First-principles data

According to r²SCAN+rVV10, SnNTe (space group P2_1/c, No. 14) has a hole DOS effective mass of 0.55 m_e, a N_v at 300 K of 1e+19 cm^-3 and a splitting of the top two valence bands of 0.80 eV.

At the hybrid DFT (HSE06) level, CaV2O5 (space group Cmcm) shows a magnitude of the largest V magnetic moment within atomic spheres of 0.71 Bohr magnetons.

At the r²SCAN+rVV10 level, PI3 (space group P63) shows a mean Bader effective charge Q_B of P of 0.34 e and a mean Bader effective charge Q_B of I of -0.11 e.

According to r²SCAN and HSE06, Ba2CuF6 (space group Cmce, No. 64) has a wavenumber of the most intense infrared band of 212 1/cm, an intensity of the strongest IR band of 323 km/mol, a sum of infrared (IR) band intensities of 1918 km/mol and a frequency of the highest polar LO mode of 555 1/cm.

According to SevenNet-l3i5 (machine-learned potential), H4Pb2CuO4Br2 (space group P4mm, No. 99) has a K_0 of 27 GPa.

At the a hybrid's calculation of manganese's light (HSE06 ΔSCF on r²SCAN+U's structure, scaled to measurement) level, Ca2Ga2GeO7 (space group P-42_1m, No. 113) shows a luminescence energy of divalent manganese of 1.867 eV.

According to DFT (r2SCAN), CuBSeS (space group Cc) has a bulk-to-shear modulus ratio of 1.80, a longitudinal wave velocity of 6.17 km s⁻¹, a shear sound velocity of 3.48 km s⁻¹, a v_m of 3.88 km s⁻¹, a Debye temperature θ_D of 464 K and a theoretical minimum κ_L of 1.2 W m⁻¹ K⁻¹.

According to r²SCAN+rVV10, Cr2SeS3 (space group P3m1, No. 156) (at 600 K) has a cubic-to-harmonic force ratio in percent at classical thermal displacements of 20, a percent of heat-carrying phonon scattering due to four-phonon processes of 6 and a percentage contribution of tunneling to thermal conductivity of 0.00.

According to hybrid DFT (HSE06), an Al atom occupying a La lattice site next to a La monovacancy in hexagonal La2O3 (space group P-3m1, No. 164) (remark: the host may rearrange around Al_La–v_La(-1); Al_La–v_La can rearrange into a lower defect; the host may rearrange around v_La(-1)) has a binding energy of the complex (energy released on pairing) for Al_La^{×} + V_La′ → (Al_La-V_La)′ of 0.42 eV.

According to DFT (r2SCAN), Ba2Ru3O10 (space group C2/m, No. 12) (at 300 K) has an a-axis lattice thermal conductivity of a single 100 nm grain of 1.4 W m⁻¹ K⁻¹, a phonon thermal conductivity in the b direction inside one 100 nm grain of 1.3 W m⁻¹ K⁻¹ and a lattice thermal conductivity κ_L of an individual 100 nm crystallite along the c axis of 1.4 W m⁻¹ K⁻¹.

At the r²SCAN+rVV10 level, a cubic yttrium phosphide (100)/orthorhombic strontium stannate (010) junction shows a shortest nearest-neighbor distance across the interface of 2.37 Å and an interfacial dipole shift of 0.694 eV.

According to DFT (r2SCAN), HoAsS (space group Pnma) (at 600 K) has a median v_g of heat-carrying phonons along the κ_max direction of 1.7 km s⁻¹ and a median τ of heat-carrying phonons along the κ_max direction of 4.9 ps.

According to LDA (VWN), PuSb (space group Fm-3m, No. 225) has an average DOS within approximately ±0.2 eV of the Fermi level of 4.777 states/eV per atom, a mean Fermi velocity ⟨v_F⟩ of 0.600 10⁵ m/s, a DOS spin polarization near E_F of 97.32 % and a maximum site-projected spin moment of 4.850 Bohr magnetons. Experimentally, PuSb (Fm-3m) has an ordered moment of 0.75 μB (single crystal, for Pu, neutron diffraction).

According to DFT (r2SCAN), Y(SeO3)2 (space group P2_1/c, No. 14) has an Y-projected ⟨ω_ph⟩ of 171 1/cm, a Se-projected ⟨ω_ph⟩ of 256 1/cm and an O-projected ⟨ω_ph⟩ of 416 1/cm.

At the DFT (r2SCAN) level, LaTaN2O (space group Pmc21) (remark: doubtful) shows a m_h* (harmonic average over directions) of 1.419 m_e.

According to r²SCAN + spin-orbit coupling, ScCoC2 (space group P4/nmm, No. 129) (remark: The undoped crystal's own electrons and holes change the coefficient by 10 μV/K or more up to 10²⁰ per cm³ at 300 K, up to 10²¹ at 600 K and up to 10²¹ at 900 K, and the second set's often at heavier doping and lower temperature too. Those values, of which some even have their sign reversed, hang on the overlap, and on giving electrons and holes the same relaxation time. r2SCAN can close a real gap) has an intrinsic thermopower at 300 K of -9 μV/K, an intrinsic thermopower at 600 K of -13 μV/K and an intrinsic thermopower at 900 K of -14 μV/K.

According to r²SCAN+SOC, BaZnSn2 (001) (space group Cmcm, No. 63) (4.7 Å film) (remark: doubtful: it includes the strain energy of another functional's geometry) has a surface energy per unit area of 0.6 J/m2.

According to HSE06 + spin-orbit coupling, RbCu3S2 (space group C2/m, No. 12) has an intrinsic σ/τ along the most conductive axis at 900 K of 0.00078 ×10¹⁸ per Ω m s, an electrical conductivity divided by relaxation time (undoped, second-best conducting axis, 900 K) of 0.00051 ×10¹⁸ per Ω m s and an undoped electrical conductivity over relaxation time along the third principal axis at 900 K of 0.00041 ×10¹⁸ per Ω m s.

At the r²SCAN+U level, Ta2MoO6 (space group P2/m, No. 10) shows a mass density of 8.59 g/cc.

At the r²SCAN+rVV10 level, PtV2S6 (space group C2/m, No. 12) shows a g(E_F) of 0.18 per eV per atom.

According to DFT (r2SCAN), MgRh2Ir (space group Imm2) has a Fermi-level DOS projected onto Rh 4d orbitals (per eV per Rh atom) of 0.72 and a Fermi-level DOS projected onto Ir 5d orbitals (per eV per Ir atom) of 0.54.

At the r²SCAN+rVV10 level, Tl2GeOS2 (space group P-1) shows an electron DOS mass m_de of 1.6 m_e, an electron effective density of states (Nc) at 300 K of 5.1e+19 cm^-3, an energy difference between the first and second conduction bands of 0.14 eV, a hole mass of 1.1 m_e, a hole DOS effective mass of 1.2 m_e and a N_v at 300 K of 3.4e+19 cm^-3.

At the SCAN level, TlF (space group Fm-3m) shows an atomic volume of 21 Å^3/atom. As measured, TlF (Pma2) has a volume of 20.52 Å³/atom (diffraction).

According to r²SCAN+rVV10, Mo5NiP2 (space group P1, No. 1) (no spin) has a mass density of 9.10 g/cc, an E_coh of 5.59 eV atom⁻¹ and a N(E_F) of 0.65 per eV per atom.